Calculated properties

| Formula | Space group | Case | Functional | Remark | Result | expt. |
|---|---|---|---|---|---|---|
| SrHfGe$_{2}$O$_{7}$ | C2 | - | r2SCAN shifted to the HSE06 gap | - | n$_{∞}$ 1.79; clamped-ion dielectric permittivity ε(∞) 3.19; refractive index n (λ = 589 nm) 1.81; double refraction at long wavelengths 0.041; birefringence Δn at 589 nm 0.042; ν$_{d}$ 51 | - |
| SmAm4Se5 | R-3m | - | r2SCAN+rVV10 | metallic, and in good metals electrons carry most of the heat | bulk/shear modulus ratio 1.59; longitudinal speed of sound 3.44 km/s; shear sound velocity 2.01 km/s; mean sound velocity v$_{m}$ 2.23 km/s; θ$_{D}$ 223 K; minimum lattice thermal conductivity κ$_{min}$ 0.47 W m-1 K-1 | - |
| Li2CdGeO4 | Pmn21 | at 600 K | DFT (r2SCAN) | - | frequency at 50% cumulative lattice thermal conductivity 53 1/cm; frequency at 90% cumulative lattice thermal conductivity 207 1/cm | - |
| K$_{2}$AgU$_{3}$Se$_{8}$ | Cm | - | r2SCAN+rVV10 | - | DOS-weighted average of E − E$_{F}$ over occupied U 5f states -1.01 eV; occupation n_4p per Se atom 4.5; DOS-weighted average of E − E$_{F}$ over occupied Se 4p states -2.47 eV | - |
| Ag2CdSnTe4 | I-4 | temperature: 600, carriers: electrons, doping: 19 | DFT (r2SCAN) | - | second-best-axis μ$_{n}$ at 600 K computed with AMSET 593 cm²/(V s); ratio of POP to total scattering rate for electrons in the pristine crystal at T = 600 K 93 %; intrinsic electron–polar-phonon scattering rate at 600 K 24.3 per ps; AMSET-calculated mobility at 600 K for an electron concentration of 10¹⁹ cm⁻³ 240 cm²/(V s); n-type electrical conductivity from AMSET at a carrier density of 10¹⁹ cm⁻³ and T = 600 K 388 S/cm; n-type PF_max at 600 K (AMSET, best axis) 7.2 μW/(cm K²) | - |
| amorphous Zr47Ti31Hf11Y11 oxide | - | - | r2SCAN+rVV10 | a learned potential made the glass | specific heat capacity in the harmonic approximation at 500 K 0.552 J/(g K); specific heat capacity in the harmonic approximation at 600 K 0.571 J/(g K) | - |
| HfFeCd$_{4}$ | F$\bar{4}$3m | lattice fixed to that of HfFeZn$_{4}$ | HISS | doubtful: the gap is so narrow that the bands may be crossed or inverted | calculated bandgap energy 0.11 eV | - |
| Ga$_{2}$Se$_{2}$Te | I4$_{1}$md | (110) plane strained biaxially by -1.5% | DFT (r2SCAN) | - | atomic volume 28.6 Å^3/atom | unstrained Ga2Se2Te (I41md): volume = 28.26 Å³/atom (diffraction) |
| C$_{12}$H$_{23}$PSe | P$\bar{1}$ | - | r2SCAN+rVV10 shifted to the HSE06 gap | - | n$_{∞}$ 1.72; clamped-ion dielectric permittivity ε(∞) 2.96; refractive index n (λ = 589 nm) 1.74; double refraction at long wavelengths 0.099; birefringence Δn at 589 nm 0.110; ν$_{d}$ 42 | - |
| Cu$_{2}$CdSiTe$_{3}$Se | Cm | - | r2SCAN+rVV10 | doubtful: it includes the strain energy of another functional's geometry | enthalpy of formation -0.26 eV atom⁻¹ | - |
| Os$_{4}$Ga$_{2}$Al$_{2}$Ge$_{3}$ | P$\bar{4}$c2 | (001) surface plane | DFT (r2SCAN) | - | surface energy σ 2.19 J/m2 | - |
| Rh2IrZn | Cm | - | DFT (r2SCAN) | - | atomic volume 13.8 Å^3/atom | - |
| CaC4O4 | I4/mcm | - | DFT (r2SCAN) | - | ω$_{max}$(Γ) without LO-TO splitting 1832 1/cm; Raman shift of the strongest line from 120 to 400 cm⁻¹ 204 1/cm; differential Raman cross-section per unit volume of the most intense peak between 120 and 400 cm⁻¹ 216.3 10⁻⁹ per cm and steradian; Raman area ratio A$_{peak}$/A$_{total}$ (strongest peak within 120–400 cm⁻¹ over full spectrum) 18 %; total Raman efficiency S$_{tot}$ in the 120–400 cm⁻¹ window without LO lines 400.0 10⁻⁹ per cm and steradian | - |
| FeSeS | Pmn2$_{1}$ | (010) surface plane, Se-terminated, with Fe beneath, from the bulk band edges | DFT (r2SCAN) | - | E$_{vac}$ − E$_{VBM}$ 5.05 eV | - |
| BiHfIrO$_{6}$ | P$\bar{3}$1c | - | DFT (r2SCAN) | - | m(Ir) 0.80 μ_B; m(O) 0.14 μ_B | - |
| TaTi$_{4}$Al$_{5}$ | P4/mmm | - | DFT (LDA) | doubtful: it includes the strain energy of another functional's geometry | enthalpy of formation -0.38 eV atom⁻¹ | - |
| diamond (carbon) | - | chromium interstitial defect | hybrid DFT (HSE06) | - | charge-state transition level (+2/+1) referenced to the VBM 0.37 eV; charge-state transition level (+2/+1) under the CBM 4.94 eV; charge-state transition level (+1/0) referenced to the VBM 1.33 eV; charge-state transition level (+1/0) under the CBM 3.98 eV; charge-state transition level (0/-1) referenced to the VBM 3.81 eV; charge-state transition level (0/-1) under the CBM 1.50 eV | - |
| Ta$_{2}$Ru$_{5}$GaB$_{2}$ | P4/mbm | - | DFT (r2SCAN) | - | occupation n_5d per Ta atom 3.7; DOS-weighted average of E − E$_{F}$ over occupied Ta 5d states -3.03 eV; occupation n_4d per Ru atom 7.3; DOS-weighted average of E − E$_{F}$ over occupied Ru 4d states -2.96 eV; occupation n_4s per Ga atom 1.0; DOS-weighted average of E − E$_{F}$ over occupied Ga 4s states -7.51 eV | - |
| Ca3LaTl4 | R-3m | - | DFT (r2SCAN) | - | average Bader volume of Ca 15.8 Å^3; average Bader volume of La 26.0 Å^3; average Bader volume of Tl 40.8 Å^3 | - |
| YCo$_{2}$Ge$_{4}$ | Pnma | - | DFT (r2SCAN) | - | nearest-neighbour Co–Ge distance 2.38 angstrom; nearest-neighbour Y–Ge distance 2.86 angstrom | - |
| barium arsenate (Ba$_{3}$(AsO$_{4}$)$_{2}$) | R$\bar{3}$m | - | DFT (r2SCAN) | - | ω$_{max}$ 890 1/cm; highest long-wavelength LO phonon frequency ω$_{LO}$ 890 1/cm; average phonon frequency ⟨ω⟩ 328 1/cm; Debye temperature from the mean lattice vibrational frequency 630 K; maximum phonon gap width Δω$_{max}$ 314 1/cm; phonon zero-point energy E$_{ZP}$ 61.1 meV per atom | - |
| K$_{2}$AcUS$_{4}$ | P2/m | - | r2SCAN+rVV10 shifted to the HSE06 gap | - | calculated offset of the absorption onset above the band gap 0.00 eV; energy at which direct absorption first reaches 10 per micrometre 1.47 eV; direct absorption coefficient at 589 nm 8.3 per μm; theoretical maximum power conversion efficiency of a 0.5 μm thick solar cell from direct absorption 31.3 % | - |
| La$_{4}$N$_{2}$Se$_{2}$S | C2/m | - | DFT (r2SCAN) | without LO-TO splitting | maximum zone-center phonon frequency (no LO-TO splitting) 565 1/cm | - |
| AuCu4Sn3 | Pmm2 | neutral Sn-on-Au antisite, 32-atom cell | GAM | - | DOS within ~0.4 eV of E$_{F}$ 0.343 states/eV per atom | - |